First-principles data

At the HSE06 with r2SCAN's spin-orbit shift level, a bilayer with CaI2 on top of ZrSe2 shows a calculated lower sheet's gap of 1.08 eV and a calculated upper sheet's gap of 4.65 eV.

At the r2SCAN+U level, orthorhombic MgNiO2 (#58) shows a net moment of 0.00 μB/atom.

According to r2SCAN+rVV10, Ca2TeS (R-3m) has a hole mass (in the ab plane) of 0.52 m_e and a hole mass (along c) of 1.2 m_e.

According to r2SCAN+rVV10, amorphous Hf52La37Al11 oxide (remark: a learned potential made the glass) has a density of 7.52 g/cm³.

According to r2SCAN, BaPtAl9 (P63/mmc) has a field gradient Vzz (Ba) of -1.92 ×10²¹ V/m², a field gradient's asymmetry (Ba) of 0.00, a quadrupole coupling size (Ba) of 11.0 MHz and a highest NQR line (Ba) of 5.49 MHz.

At the HSE06 with spin–orbit coupling level, Ga3AlSb4 (P-43m) shows a undoped conductivity over relaxation time (600 K) of 0.0016 ×10¹⁸ per Ω m s and a undoped conductivity over relaxation time (900 K) of 0.046 ×10¹⁸ per Ω m s.

According to r2SCAN, orthorhombic Sc5In2Te2 (#64) has a site moments (In) of -0.03 μB.

At the r2SCAN+rVV10 with HSE06 band edges level, a mercury interstitial (Hg_i) in orthorhombic ordered Hg0.5Zn0.5Se (#33) (remark: further charges may be stable) shows a zero phonon line (hole capture at charge +1) of 0.78 eV, a relaxation energy (hole capture at charge +1) of 0.35 eV, a mean phonon energy (hole capture at charge +1) of 17 meV, a lower bound on the Huang Rhys factor (hole capture at charge +1) of 20.6, a classical barrier to nonradiative capture (hole capture at charge +1) of 0.13 eV and an emission peak if radiative (hole capture at charge +1) of 0.43 eV.

At the r2SCAN level, monoclinic Ni2FeSe4 (#12) shows a percent change of axes for 1 percent of volume (a) of 0.47, a percent change of axes for 1 percent of volume (b) of 0.25 and a percent change of axes for 1 percent of volume (c) of 0.24.

At the PET-OMat-S (machine-learned potential) level, tetragonal Fe5MoGe2 (#115) (remark: doubtful: the cell and its end members may not have kept one structure) shows an energy of mixing from Fe3Ge and Mo3Ge in the Pm-3n structure of 92.36 meV/atom.

According to r2SCAN+U, cubic Ac2Pu2O7 (#227) has a nearest neighbours (Pu–O) of 2.24 Å and a nearest neighbours (Ac–O) of 2.46 Å.

At the r2SCAN+rVV10 shifted to the HSE06 gap level, rhombohedral Na3CuCl6 (#166) shows a refractive index at long wavelengths of 2.22, an electronic permittivity of 4.93, a birefringence at long wavelengths of 0.366, a birefringence at 589 nm of 1.484 and an onset of direct absorption at 1 per μm of 1.58 eV.

According to DD-r2SCANH with spin-orbit coupling, orthorhombic Mg2NbN3 (#40) has a calculated band gap of 3.26 eV.

At the r2SCAN level, Mn11Pd21 (P4/mmm) (remark: metallic, and in good metals electrons carry most of the heat) shows a bulk over shear modulus of 2.55, a longitudinal sound speed of 4.83 km/s, a transverse sound speed of 2.45 km/s, a mean sound speed of 2.75 km/s, a Debye temperature of 333 K and a minimum lattice thermal conductivity of 0.90 W/(m K).

According to r2SCAN+D3(BJ), RbBaHgAs (F-43m) has a volume of 33.2 Å³/atom.

At the r2SCAN level, monoclinic C16H16ClNO2S2 (#7) shows a r2SCAN gap without the coupling of 2.13 eV.

According to r2SCAN+rVV10, hexagonal tin telluride (#194) has a mean Bader charge (Sn) of 0.68 e and a mean Bader charge (Te) of -0.68 e.

According to r2SCAN with the coupling to phonons, rhombohedral Zr7N (#148) (spin-orbit: if heavy) has a Sommerfeld coefficient γ in r2SCAN, with any correction for spin-orbit coupling of 39.57 mJ/(mol K²).

According to r2SCAN, tetragonal lanthanum copper oxytelluride (#129) has an electron mass (in the ab plane) of 0.35 m_e and an electron mass (along c) of 1.9 m_e.

According to r2SCAN, orthorhombic RbFe2Se3 (#63) has a mean spins with what they induce (Fe) of 3.75 μB.

At the r2SCAN level, orthorhombic SrNiIn (#62) shows an energy of formation of -0.25 eV/atom.

At the optB88-vdW level, hexagonal Y3RuPb3Ge2 (#189) shows a density of states within about 0.2 eV of the Fermi level of 0.490 states/eV per atom.

At the GW (G0W0@r2SCAN) level, tetragonal Sc2In3Al2N7 (#107) (cell parameters taken from Sc2In3Ga2N7) shows a calculated smallest direct gap of 1.747 eV.

According to r2SCAN with HSE06's shift, glassy Si0.75B0.25O1.88 (remark: a learned potential made the glass) has a calculated Tauc gap of 8.294 eV and a refractive index at 633 nm of 1.458.

According to HSE06 with spin–orbit coupling, orthorhombic AgInHfS4 (#74) has a undoped conductivity over relaxation time (900 K) of 0.00044 ×10¹⁸ per Ω m s.

At the r2SCAN level, Co3Sn7 (Im-3m) shows an interband ε2 (0.5 eV) of 43, an interband ε2 (0.75 eV) of 67, an interband ε2 (1 eV) of 42, an interband ε2 (1.25 eV) of 31, an interband ε2 (1.5 eV) of 32 and an interband ε2 (2 eV) of 32.

According to r2SCAN, tetragonal magnesium boron nitride (#123) has an energy above hull of 65 meV/atom, a cohesive energy of 4.66 eV/atom and a density of 2.80 g/cm³. When Mg3BN3 (tetragonal, high-pressure phase) is measured, the density is 2.75 g/cm³.

According to an estimate of Ce³⁺'s light (PBEsol ΔSCF and a learned potential's force constants), palmierite-type strontium phosphate has an estimated Stokes shift of Ce³⁺ of 0.06 eV and an estimated width of each of Ce³⁺'s two emission bands at 300 K of 99 meV.

According to r2SCAN, Ti2Si (P-62m) has a bulk modulus of 147 GPa.

According to r2SCAN with spin–orbit coupling, conduction-band electrons in chalcopyrite-type zinc silicon phosphide has a highest power factor over relaxation time (300 K) of 12 ×10¹⁰ W/(m K² s), a highest power factor over relaxation time (600 K) of 34 ×10¹⁰ W/(m K² s) and a highest power factor over relaxation time (900 K) of 62 ×10¹⁰ W/(m K² s).

At the r2SCAN level, an interstitial sulfur atom (S_i) in L12 scandium trialuminide shows a volume that one added S atom takes up of 22.7 Å³ and a change of the cell's net moment with one S atom added of 0.00 μB.

At the r2SCAN level, CeSi5 (Immm) shows a unscreened plasma energy of free electrons of 5.18 eV, a least unscreened plasma energy over polarisations of 3.89 eV, a lowest plasmon of 16.46 eV, a plasmonic quality −ε1/ε2 at 633 nm of 0.13, a sunlight absorbed by an opaque piece of 35 % and a daylight through a 10 nm film of 16 %.